We ran HSE06 with spin–orbit coupling on mobile electrons in orthorhombic BaCaSn (No. 62) and found that its max. power factor/τ (T = 600 K) is 15 ×10¹⁰ W/(m K² s) and its max. power factor/τ (T = 900 K) is 22 ×10¹⁰ W/(m K² s).

We ran r2SCAN+U+rVV10 on orthorhombic (NH₄)₂CrCl₅·H₂O (No. 62) and found that its effective mass of electrons along the crystallographic b axis is 2.8 m₀, its me* along a is 5.5 m₀ and its electron effective mass along [001] is 6.3 m₀.

When hexagonal MgZr₅In₃ (No. 193) is calculated with isotropic Eliashberg theory in r2SCAN, the isotropic Eliashberg Tc is 1.2 K.

When a thin (101̄0)-oriented layer of TaPd₃ (film thickness ca. 14 Å, Miller–Bravais indices {10-10} in the hexagonal parent, Au substitution at the outermost Pd positions) is calculated with rMS-RPBEl, the calculated E_gap is 0.00 eV.

We ran r²SCAN on orthorhombic SnSi₉ (No. 44) (cell parameters taken from GeSi₉) and found that its nearest-neighbor distance averaged over all atoms is 2.335 Å and its mean bond length between the Sn site and its 4 nearest neighbours is 2.519 Å.

When monoclinic SrLaMgTaO₆ (No. 7) is calculated with r²SCAN, the elastic constant C11 is 276 GPa, the elastic constant C12 is 92.9 GPa, the elastic constant C13 is 112 GPa, the elastic constant C22 is 234 GPa, the elastic constant C23 is 90.7 GPa and the elastic constant C33 is 249 GPa.

We ran r2SCAN+rVV10 on orthorhombic SrIn₂Se₄ (No. 66) (for T = 300 K) and found that its 50% thermal conductivity accumulation frequency is 33 cm-1 and its 90% thermal conductivity accumulation frequency is 90 cm-1.

When trigonal CsInNpF₆ (No. 149) is calculated with r2SCAN+U, the energy above the convex hull is 182 meV/atom and the crystal density is 4.42 g/cm^3.

We ran r2SCAN+rVV10 on amorphous C89Si11 at 3.146 g/cm³ (remark: a learned potential made the glass) and found that its 300 K min. thermal conductivity (Cahill-Pohl) is 1.9 W m⁻¹ K⁻¹, its κ_min (Cahill-Pohl, high-T limit) is 4.6 W m⁻¹ K⁻¹, its longitudinal speed of sound is 13.9 km/s and its shear wave speed is 8.65 km/s.

When trigonal Ba₆PtRu₂O₁₂Cl₂ (No. 164) is calculated with r²SCAN, the energy above the convex hull is 1 meV/atom, the crystal binding energy relative to isolated atoms is 5.19 eV atom⁻¹, the crystal density is 5.54 g/cm^3 and the energy of formation including the spin-orbit interaction is -2.269 eV atom⁻¹.

We ran HSE06 on orthorhombic Mg₃Rh₂Au (No. 65) and found that its calculated E_gap is 0.00 eV.

When Y2AuZn (Fm-3m) is calculated with PBEsol, the volume is 22.1 Å³/atom.

When Y2Ag3Zn (Pmm2) is calculated with r²SCAN, the ratio of absorption cross-section to particle volume for a small sphere suspended in water at wavelengths of 400 to 700 nm is 34 μm²/μm³ and the ratio of absorption cross-section to particle volume for a small sphere suspended in water at wavelengths of 700 to 1350 nm is 4.1 μm²/μm³.

We ran r2SCAN with HSE06 band edges on K incorporated on the C sublattice in 4H-SiC (2b site (1/3, 2/3, 0.44), under the growth conditions most favorable for the defect) (remark: further charges may be stable) and found that its ΔHf (EF = E_VBM + Eg/2) is 11.52 eV.

When Sc4C3P (R-3m) is calculated with r²SCAN, the crystal density is 3.609 g/cm^3, the nearest-neighbor distance averaged over all atoms is 2.362 Å, the lattice parameter a is 3.320 Å, the cell length c is 35.69 Å and the average Sc-site bond length (first coordination sphere) is 2.330 Å.

When Rb2CaCu3F12 (C2/m) is calculated with r²SCAN, the Rb 4p PDOS per atom integrated over occupied states is 6.0, the DOS-weighted average of E − EF over occupied Rb 4p states is -9.11 eV, the Cu 3d PDOS per atom integrated over occupied states is 8.8, the DOS-weighted average of E − EF over occupied Cu 3d states is -3.90 eV, the F 2p PDOS per atom integrated over occupied states is 5.7 and the DOS-weighted average of E − EF over occupied F 2p states is -3.73 eV.

When orthorhombic MoIr₂Zn₂ (No. 65) is calculated with r²SCAN, the Mo 4d projected DOS at the Fermi level (states/eV per Mo atom) is 0.67, the Ir 5d projected DOS at the Fermi level (states/eV per Ir atom) is 0.45 and the Zn 3d projected DOS at the Fermi level (states/eV per Zn atom) is 0.008.

We ran G0W0 with spin-orbit coupling on monoclinic InGa₂N₃ (No. 9) and found that its calculated E_gap is 1.99 eV.

We ran r²SCAN on Zr2Be2Zn (Cmmm) and found that its free-carrier plasma energy without interband screening is 3.84 eV, its unscreened plasma energy (minimum over polarisation directions) is 3.72 eV, its ħω of the lowest plasmon is 16.36 eV, its plasmonic figure of merit −ε′/ε″ at 633 nm is 0.13, its solar absorptance of an opaque sample is 45 % and its luminous transmittance of a 10 nm thick film is 26 %.

We ran PET-OMat-S (machine-learned potential) on the (0001) surface of Rh3Ga2Al2 (R-3m) (13.5 Å film) and found that its surface energy γ is 1.01 J/m².

When monoclinic C₁₂H₈MnN₄S₂ (No. 15) is calculated with r2SCAN with spin–orbit coupling, the magnetocrystalline anisotropy (MCA) is 0.015 meV per magnetic atom.

When tetragonal Y₂ZnGa₅ (No. 107) is calculated with r²SCAN, the Y 4d PDOS per atom integrated over occupied states is 2.5, the DOS-weighted average of E − EF over occupied Y 4d states is -2.54 eV, the Zn 3d PDOS per atom integrated over occupied states is 9.9, the DOS-weighted average of E − EF over occupied Zn 3d states is -7.56 eV, the Ga 4s PDOS per atom integrated over occupied states is 1.1 and the DOS-weighted average of E − EF over occupied Ga 4s states is -6.29 eV.

When a disordered solid solution of Y₀.₂₅Fe₀.₇₅Pd₃ (No. 221) is calculated with r²SCAN, the ΔE_mix is 29.5 meV/atom, the solid-solution interaction parameter W is 0.630 eV per shared site, the net spin moment ms is 0.83 Bohr magnetons per atom, the crystal density is 10.54 g/cm^3 and the relative volume deviation from Vegard's law is 0.3 %.

In experiments on Ni3TeO6 (R3), the Curie-Weiss temperature is -49 K (from the magnetic susceptibility). When rhombohedral Ni₃TeO₆ (No. 148) is calculated with r2SCAN+U, the Curie–Weiss θ is -26 K.

When orthorhombic CaFeOSe (No. 62) is calculated with r²SCAN, the volume is 18.8 Å³/atom.

When Al incorporated on the Ti sublattice in orthorhombic TiSn₃O₈ (No. 71) (optimal growth conditions for forming the defect) is calculated with r2SCAN with HSE06 band edges (remark: further charges may be stable), the charge-state +1 formation energy (EF at the VB maximum) is 1.81 eV, the charge-state 0 formation energy (EF at the VB maximum) is 1.68 eV and the charge-state -1 formation energy (EF at the VB maximum) is 2.45 eV.

When monoclinic AgAlP₂S₆ (No. 5) is calculated with r2SCAN+rVV10, the B0 is 36 GPa.

We ran PBEsol on trigonal NaLiNb₂S₄ (No. 164) and found that its min. optical phonon freq. at Γ (imag. as negative) is 57.42 cm-1, its one-third of the trace of the high-frequency dielectric tensor is 11.48 and its directionally averaged long-wavelength refractive index is 3.388.

When monoclinic Sr₂YWO₆ (No. 14) is calculated with r2SCAN+U shifted to the HSE06 gap, the calculated absorption onset energy minus bandgap is 0.56 eV, the lowest photon energy with direct absorption coefficient α_dir ≥ 10 μm⁻¹ is 1.72 eV, the direct absorption coefficient at 589 nm is 0.30 per μm and the ideal PCE at 0.5 μm absorber thickness (direct transitions only) is 10.5 %.

When hexagonal AlIn₂P₃ (No. 182) is calculated with SCAN (remark: doubtful: it includes the strain energy of another functional's geometry), the formation energy per atom is -0.07 eV atom⁻¹.

We ran r2SCAN+rVV10 on S incorporated on the Te sublattice (site 1 of 2) in monoclinic Pb₈Se₅Te₃ (No. 12) (substitution level 1/9) and found that its calculated max. energy gap near EF is 0.710 eV and its calculated occupied-unoccupied gap is 0.710 eV.

We ran HSE06 on tetragonal MgHgCd₂S₄ (No. 121) and found that its calculated E_gap is 2.21 eV.